When Co2Mn13 (space group C2/m, #12) (5 GPa) is calculated with DFT-PBEsol (remark: doubtful), the cell volume per atom is 10.2 Å³ per atom.
When ScSI (space group Pmmn) is calculated with DFT (r2SCAN), the cell volume per atom is 31.1 Å³ per atom.
We ran r2SCAN+U on CrMnO3 (space group P-1, #2) and found that its cell volume per atom is 10.0 Å³ per atom.
We ran DFT (r2SCAN) on ZnCd2BeSe4 (space group R3m, #160) and found that its cell volume per atom is 24.3 Å³ per atom.
When In2Ba3O5F2 (space group I4/mmm, #139) is calculated with DFT (r2SCAN), the cell volume per atom is 16.7 Å³ per atom.
When bcc iron (space group Im-3m, #229) is calculated with HSEsol, the cell volume per atom is 11.9 Å³ per atom. As measured, it has a volume of 11.76 Å³/atom (298 K, diffraction).
We ran PET-OMat-S (machine-learned potential) on Fe4CuV5 (space group P4/mmm, #123) (remark: doubtful: it relaxed to a cell whose proportions differ from the given one's by over 8%) and found that its cell volume per atom is 12.1 Å³ per atom.
When indium disilicate (space group C2/m, #12) (-1% [001] uniaxial strain) is calculated with hybrid DFT (HSE06), the cell volume per atom is 11.9 Å³ per atom. In experiments on unstrained In2Si2O7 (C2/m), the volume is 11.89 Å³/atom (300 K, diffraction).
When AlScN2 (space group Pmc21, #26) (+1.5% [010] uniaxial strain) is calculated with PET-MAD-S 1.6 (machine-learned potential) (remark: doubtful: it relaxed to a cell whose proportions differ from the given one's by over 8%), the cell volume per atom is 12.2 Å³ per atom.
When MoScGe (space group Pnma, #62) is calculated with DFT (r2SCAN), the cell volume per atom is 17.5 Å³ per atom.
We ran DFT-PBEsol on ScZn2LiO4 (space group Ama2, #40) and found that its cell volume per atom is 12.0 Å³ per atom.
When V3Se (space group I-42m, #121) (+1.5% [001] uniaxial strain) is calculated with PET-MAD-S 1.6 (machine-learned potential), the cell volume per atom is 13.6 Å³ per atom.
When In2Pd2Ba7 (space group Cmmm, #65) is calculated with DFT (r2SCAN), the cell volume per atom is 42.4 Å³ per atom.
When Pb2CaO5 (space group C2/c, #15) is calculated with DFT-PBEsol, the cell volume per atom is 15.4 Å³ per atom.
When InCu3 (space group Pm-3m, #221) is calculated with DFT (r2SCAN), the cell volume per atom is 13.9 Å³ per atom.
We ran MACE-MPA-0 (machine-learned potential) on Al4CoRh2 (space group R-3m, #166) and found that its cell volume per atom is 14.4 Å³ per atom.
When TiTe5 (space group Cmcm) is calculated with vdW-DF-cx, the cell volume per atom is 30.7 Å³ per atom.
When hexagonal magnesium boron nitride is calculated with DFT (r2SCAN), the cell volume per atom is 12.4 Å³ per atom. Experiment gives it a volume of 12.46 Å³/atom (diffraction).
We ran r2SCAN+rVV10 on SnZrO3 (space group R-3, #148) and found that its cell volume per atom is 17.3 Å³ per atom.
When Ag2Co(SO4)F3 (space group P1) is calculated with DFT (r2SCAN), the cell volume per atom is 12.8 Å³ per atom.
When Mg2ZnAs2 (space group P3m1) is calculated with hybrid DFT (HSE06), the cell volume per atom is 20.1 Å³ per atom.
When AcCaNaCl6 (space group P-31c, #163) is calculated with r2SCAN+rVV10, the cell volume per atom is 29.4 Å³ per atom.
We ran PET-OMat-S+D3(BJ) (machine-learned potential) on Bi2S2Se (space group R-3m, #166) (-0.8% [1-100] uniaxial strain) and found that its cell volume per atom is 26.6 Å³ per atom.
We ran DFT (r2SCAN) on Sn2V6O (space group Fm-3m, #225) and found that its cell volume per atom is 13.9 Å³ per atom.